Calculated properties

InSn2I5 (I4/mcm, No. 140) by r2SCAN => average electron effective mass 0.32 mₑ
LiCu3HfS4 (P-43m, No. 215) by PBE => net magnetic moment μ 0.0 μ_B/atom
LiFeS2 (I-42d, No. 122) by r2SCAN+rVV10 => ΔH_f -0.9 eV per atom
LiCr3O4 (Cmmm, No. 65) by r2SCAN+U => crystallographic density D_x 4.17 g/cm³
AlB2-type zirconium diboride by r2SCAN => ρ(300 K) 5 micro-ohm cm [measured: resistivity 9.2 μΩ cm (hexagonal)]
antifluorite lithium telluride, at 1.5 GPa by WC => volume 22 Å³/atom [measured: Li2Te (Fm-3m) at ambient pressure: volume 22.93 Å³/atom (diffraction)]
CsNbMoN4 (P31c, No. 159) by r2SCAN => crystallographic density D_x 4.22 g/cm³, E_compound − E_competing phases 33 meV atom⁻¹, cohesive energy E_c 5.29 eV per atom
Ru2VSi (Fm-3m, No. 225) by r2SCAN => crystallographic density D_x 9.10 g/cm³, E_compound − E_competing phases -76 meV atom⁻¹, cohesive energy E_c 6.13 eV per atom, DOS at E_F 0.51 per eV per atom
ordered Mg0.25Zn0.75 (P6_3/mmc, No. 194) by r2SCAN => density of states within about 0.4 eV of the Fermi energy 0.229 states/eV per atom
rutile SnO2 (P42/mnm) by PBEsol => cell parameter a 4.775 Å, lattice parameter c 3.221 Å, crystallographic density D_x 6.815 g/cm³, average distance from each atom to its closest neighbor 2.069 Å, distance from tin to the closest atom in its first coordination shell 2.069 Å, maximum distance from Sn to its first-shell neighbors 2.074 Å [measured: a = 4.737, c = 3.186 Å (rutile, low temperature), density 7 g/cm³ (tetragonal)]
LiAg (Pmmn, No. 59) by r2SCAN => crystallographic density D_x 5.83 g/cm³, cohesive energy E_c 2.36 eV per atom, DOS at E_F 0.289 per eV per atom [measured: LiAg (CsCl type, Pm-3m): density 5.99 g/cm³]
GaTeI (P21/c) by rev-vdW-DF2 => ΔH_f -0.4 eV per atom
ordered AlSb0.5P0.5 (P-4m2, No. 115) by LDA => formation energy referenced to the F-43m phases of AlSb and AlP 69.20 meV atom⁻¹
HfVWC2 (R3m, No. 160) by r2SCAN => cell parameter a 3.098 Å, lattice parameter c 21.67 Å, crystallographic density D_x 12.09 g/cm³, average distance from each atom to its closest neighbor 2.130 Å
zirconium nitride (P6_3/mmc, No. 194) by PET-MAD-S 1.6 (machine-learned potential) => K_0 242 GPa [measured: ZrN (cubic rocksalt, Fm-3m): bulk modulus 249 GPa]
wulfenite (PbMoO4) (I41/a) by PBEsol => Hill-averaged shear modulus G_H 26.51 GPa, E_VRH 71.12 GPa, second-order elastic constant C11 114.0 GPa, second-order elastic constant C12 70.05 GPa, second-order elastic constant C13 53.93 GPa, second-order elastic constant C33 95.76 GPa [measured: shear modulus 25 GPa (wulfenite, single crystal, 298 K, isotropic average), Young's modulus 66 GPa, C11 109 GPa (ultrasound velocities), C12 68.3 GPa (single crystal), C13 52.8 GPa (single crystal), C33 93.2 GPa (single crystal)]
Lu2NiAs2 (P6_3/mmc, No. 194) by r2SCAN => net magnetic moment μ 0.0 μ_B/atom
NaBaPo3 (Cmcm, No. 63) by r2SCAN+rVV10 => net magnetic moment μ 0.0 μ_B/atom
Sr2Cu3O5 (Immm, No. 71) by r2SCAN, for the best-conducting or the mean polarisation => threshold energy for interband transitions to give ε″ = 1 (most conductive or averaged polarisation) 0.58 eV, lowest plasmon excitation energy (polarization-averaged or polarized along the best-conducting direction) 2.84 eV
Hf3HgN (Pm-3m, No. 221) by r2SCAN => crystallographic density D_x 14.41 g/cm³, E_compound − E_competing phases 128 meV atom⁻¹, cohesive energy E_c 5.67 eV per atom, DOS at E_F 0.59 per eV per atom
LiHfCu4 (F-43m, No. 216) by r2SCAN, from the optical spectrum => Drude plasma frequency 4.37 eV
Ni4GaGe (Pmn2_1, No. 31) by r2SCAN => ΔH_f -0.3 eV per atom
KPt2Te3 (R-3m, No. 166) by HSE06 => calculated min. direct gap 0.96 eV
InAlSO2 (P1, No. 1) by r2SCAN+D3(BJ) => calculated band gap 1.9 eV
KZr3Sb5 (P6/mmm) by r2SCAN => net magnetic moment μ 0.0 μ_B/atom
ZrWGe2 (P-6m2) by PET-OMat-S (machine-learned potential) (remark: without LO-TO splitting) => ω_max(Γ) 257 cm⁻¹
NaBiS2 (R-3m), -0.8% biaxial strain in the (0001) plane by LDA => ΔE vs. the undeformed cell 0.931 meV atom⁻¹, mean biaxial stress (tension positive) -0.823 GPa
Hf2CuAl (Fm-3m, No. 225) by PET-MAD-S 1.6 (machine-learned potential) => lowest ω_opt(Γ) (< 0 if imaginary) 98.15 cm⁻¹
RbCd4As3 (R-3m) by r2SCAN+rVV10 => crystallographic density D_x 5.90 g/cm³, cohesive energy E_c 2.25 eV per atom
Sn2AsP (R3m) by HSE06 => calculated band gap 0.0 eV
body-centered cubic vanadium by PBE => density of states within about 0.4 eV of the Fermi energy 1.587 states/eV per atom
GaAlBAs3 (P3m1, No. 156) by PET-OMat-S (machine-learned potential) => ΔH_f -0.1 eV per atom